| crystal | space group | system | method | remark | result | measured |
|---|---|---|---|---|---|---|
| ZnPt | No. 221 | - | LDA | - | DOS near EF (about ±0.2 eV) 0.450 states/eV per atom | - |
| 3R-MoTe₂ | - | electron carriers | HSE06 + spin-orbit coupling | - | maximum power factor per unit relaxation time (PF/τ) at 300 K 27 ×10¹⁰ W/(m K² s); maximum power factor per unit relaxation time (PF/τ) at 600 K 63 ×10¹⁰ W/(m K² s); maximum power factor per unit relaxation time (PF/τ) at 900 K 89 ×10¹⁰ W/(m K² s) | - |
| CaZrN₂ | No. 166 | - | G0W0 with the Wannier-Mott model (from r²SCAN) | with the binding by the Wannier-Mott model | energy of the lowest-lying direct excitonic state at the G₀W₀+BSE level 2.15 eV | - |
| zinc-blende GeSi | F-43m | - | HSE06+D3 | - | total magnetic moment per atom 0.0 μB/atom | - |
| TiZnSi | Cmcm | - | HSE06 | - | DOS near EF (about ±0.2 eV) 0.450 states/eV per atom | - |
| Ag₂OsBr₆ | No. 148 | - | r²SCAN+rVV10 shifted to the HSE06 gap | - | long-wavelength index of refraction 2.77; electronic contribution to the dielectric constant 7.67; optical constant n at 589 nm 1.89; optical anisotropy Δn in the long-wavelength limit 0.622; 589 nm birefringence 0.529; direct absorption onset at α = 1 μm⁻¹ 1.19 eV | - |
| Aurivillius-phase SrBi2Ta2O9 | Cmc21 | (100) surface, ending in half a plane of O over Bi, from the bulk band edges | r2SCAN | - | surface electron affinity 5.0 eV | SrBi2Ta2O9 (Cmc21): surface electron affinity 3.4 eV (film, XPS) |
| high-pressure clinoenstatite (MgSiO₃) | No. 15 | -2.25% equibiaxial strain in (001) | r2SCAN | - | cell volume per atom 10 Å³ per atom | unstrained MgSiO3 (Pbca): volume 10.41 Å³/atom (diffraction) |
| IrSn₂ | No. 225 | +1.6% (001) biaxial strain, out-of-plane dimension fixed | HSE06 | - | DOS near EF (about ±0.2 eV) 0.368 states/eV per atom; average electron speed at the Fermi level 8.667 10⁵ m/s | - |
| Te17Se12 | P1 | - | r²SCAN+rVV10 | - | me* 1.80 m_e | - |
| Ag3RuBr2F6 | C2/m | - | r²SCAN shifted to the HSE06 gap | - | long-wavelength index of refraction 2.37; electronic contribution to the dielectric constant 5.61; optical constant n at 589 nm 1.80; optical anisotropy Δn in the long-wavelength limit 0.422; 589 nm birefringence 0.574; direct absorption onset at α = 1 μm⁻¹ 1.04 eV | - |
| N₄₀O₂₀Si₄₀ glass | - | point defect In_Si, site average | HSE06 | this method missed its lab check in oxides; a learned potential made the glass; only 3 of 6 sites gave a value | vertical charge transition level above the VBM, charge -2 to -1 2.31 eV; Ec − E_vert(-2→-1) 2.27 eV | - |
| Pt2TiAl | Pmmn | - | r2SCAN | - | N(EF) 0.58 per eV per atom | - |
| SnY gate electrode on a-ZrO₂ | - | - | r2SCAN | a learned potential made the glass | workfunction of the detached gate metal 3.037 eV; unrelaxed interfacial separation energy per unit area 2.527 J/m2 | - |
| Ra2In2O5 | Ima2 | interstitial O | r²SCAN with HSE06 band edges | further charges may be stable | (−/2−) double acceptor level above the valence band 1.05 eV; (−/2−) double acceptor level below the conduction band 0.84 eV | - |
| GaAl₂P₃ | No. 119 | under 2 GPa pressure | PBEsol | without LO-TO splitting | highest Γ-point phonon frequency 458 cm^-1 | - |